Simulation summary

With r2SCAN, we obtain for monoclinic Ti4N (#12) a formation enthalpy of -0.86 eV/atom.
With PBE+D3(BJ), we obtain for tetragonal MgZn2O3 (#119) (+4.5% [001] uniaxial strain, lateral dimensions fixed) a theoretical minimum direct band gap of 1.446 eV. Experiment gives MgZn2O3 (alloy, P63mc) a band gap of 3.99 eV (film, optical transmission).
With r2SCAN, we obtain for rhombohedral K3Ag3N2 (#166) a net magnetization of 0.00 μB per atom.
With PBEsol, we obtain for NbCoP2 (P63/mmc) a logarithmic average phonon frequency ω_log of 26.7 meV and an electron–phonon coupling constant times mean square phonon energy of 258 meV².
With r2SCAN, we obtain for tetragonal TiIrAl2 (#119) a DOS within ~0.2 eV of EF of 0.421 states/eV per atom, a mean Fermi velocity ⟨vF⟩ of 4.789 10⁵ m/s, a free-carrier plasma energy averaged over all directions of 4.441 eV, a bare in-plane plasma frequency ωp,ab of 3.252 eV, a c-axis Drude plasma frequency of 6.166 eV and a (ρλ)_avg over directions of 13.39 10⁻¹⁶ Ω m².
Calculations on tetragonal TaVFe2Sb2 (#115) with r2SCAN yield a ρ of 9.65 g/cm3, a formation energy with respect to competing phases of 41 meV per atom and a cohesive energy of the solid of 4.65 eV/atom.
Calculations on vacancy-ordered double perovskite cesium tellurium iodide (external pressure of 1.5 GPa) with r2SCAN yield a lowest q = 0 optical phonon frequency ν_opt (minus sign if imaginary) of 17.93 1/cm.
Calculations on tetragonal LaCo2PtAl5 (#107) with r2SCAN yield a maximum local magnetic moment of 0.87 Bohr magnetons, a spontaneous magnetization of 0.00 T, an abs(P(EF)) of 0.0 % and a magnetic energy difference ΔE = E_other − EFM (lowest-energy other order) of -1 meV per magnetic atom.
With r2SCAN+rVV10, we obtain for Nb6C3P2Cl2 (P-3m1) a ρ of 6.27 g/cm3, a formation energy with respect to competing phases of 16 meV per atom, a cohesive energy of the solid of 6.68 eV/atom and a DOS at EF of 0.39 per eV per atom.
With r2SCAN, we obtain for CsRbAgF6 (I-4m2) (remark: the magnetic order is undecided) a maximum local magnetic moment of 0.37 Bohr magnetons, a spontaneous magnetization of 0.00 T and a magnetic energy difference ΔE = E_other − EFM (lowest-energy other order) of -1 meV per magnetic atom.
With LDA, we obtain for cubic Mg3CdAg4 (#229) a DOS within ~0.4 eV of EF of 0.269 states/eV per atom.
With r2SCAN+rVV10, we obtain for triclinic CsTl7(TeO3)4 (#1) a formation enthalpy of -1.09 eV/atom.
With PBE, we obtain for Zr2Sn (P4/nmm) a ρ of 7.21 g/cm3, a formation energy with respect to competing phases of 43 meV per atom, a cohesive energy of the solid of 5.65 eV/atom and a DOS at EF of 0.72 per eV per atom.
With AM05, we obtain for hexagonal lanthanum oxysulfide (#164) a theoretical minimum direct band gap of 3.191 eV.
With r2SCAN, we obtain for orthorhombic YWN3 (#33) a ρ of 8.69 g/cm3, a formation energy with respect to competing phases of 34 meV per atom and a cohesive energy of the solid of 6.47 eV/atom.
With PBEsol+DMFT at 600 K with a fixed double counting, we obtain for tetragonal Mn2NiPtSb2 (#115) (double counting: fixed, kelvin: 600) a magnetic-ion contribution to the states at the poorer edge of the DMFT gap (0 if there is no gap or a wide band sets it) of 0.0 %.
Calculations on hexagonal Mo2AsSb (#187) with PBEsol yield a (ρλ)_avg over directions of 12.32 10⁻¹⁶ Ω m², an ab-plane ρ × λ of 13.16 10⁻¹⁶ Ω m², a c-axis resistivity–mean free path product of 10.93 10⁻¹⁶ Ω m², a polycrystalline Poisson's ratio ν (Hill average) of 0.272, a longitudinal sound speed in the polycrystalline material of 5.744 km s⁻¹ and a transverse elastic wave velocity in the polycrystal of 3.215 km s⁻¹.
With r2SCAN, of the electrons alone, at long wavelengths, we obtain for tetragonal In2TeSe4 (#87) a birefringence magnitude of 0.472 and a RI of 3.012.
Calculations on tetragonal Pb2Bi2O4Te (#139) with HSE06 yield a theoretical Eg (direct) of 1.78 eV and a ρ of 8.97 g/cm3.
With PBE, we obtain for CsCl-type cesium bromide (external pressure of 8 GPa) a harmonic mean of the directional hole effective masses of 0.726 m_e.
With revPBE, we obtain for trigonal SrCd2As2 (#164) a theoretical minimum direct band gap of 0.361 eV.
Calculations on a lead atom occupying an indium lattice site (PbIn) in monoclinic InGaAl2O6 (#8) (1 out of 4) with PBE0 yield a theoretical largest eigenvalue gap in the neighborhood of the Fermi level of 2.046 eV, a theoretical E_LUMO − E_HOMO of 1.535 eV, a M_tot per cell of 1 Bohr magnetons and a highest spin magnetic moment among all atomic sites of 0.154 Bohr magnetons.
With r2SCAN, we obtain for trigonal LaY2Si (#164) a formation enthalpy of -0.26 eV/atom.
With r2SCAN+rVV10, we obtain for orthorhombic palladium(II) bromide (#58) a formation enthalpy of -0.37 eV/atom. Experiment gives it a formation enthalpy of -104 kJ/mol, or -0.359 eV/atom (PdCl2 type).
With r2SCAN+D4, we obtain for orthorhombic YGeTe4 (#63) a theoretical Eg of 0.00 eV.
Calculations on CuAu-ordered Ga2SbAs (P-4m2) (+0.8% biaxial strain in the (100) plane) with optB88-vdW yield a lowest q = 0 optical phonon frequency ν_opt (minus sign if imaginary) of 70.69 1/cm.
Calculations on tetragonal RbAg4Br5 (#82) with r2SCAN yield a ρ of 4.51 g/cm3, a formation energy with respect to competing phases of 52 meV per atom and a cohesive energy of the solid of 2.60 eV/atom.
With PBE+D3(BJ), we obtain for a freestanding sheet of hafnium diselenide (double layer, interlayer rotation 180°, Se–Se eclipsed across the interface) an interlayer binding energy Eb of the two sheets of 0.274 J/m^2.
Calculations on monoclinic BaPb2S3 (#12) with r2SCAN+rVV10 yield a formation enthalpy of -1.25 eV/atom.
Calculations on cubic strontium chloride (under uniaxial strain of -1.5% in the [111] direction) with PET-OMat-S (machine-learned potential) yield an atomic volume of 29.0 Å³/atom. Experimentally, unstrained SrCl2 (Fm-3m) has a volume of 28.23 Å³/atom (diffraction).
Calculations on orthorhombic Li3Au3GeBi2 (#44) with r2SCAN yield an atomic volume of 21.2 Å³/atom.
With RPBE, we obtain for aluminum (under uniaxial strain of -0.5% in the [110] direction) an atomic volume of 16.7 Å³/atom. When unstrained Al (Fm-3m) is measured, the volume is 16.41 Å³/atom (diffraction).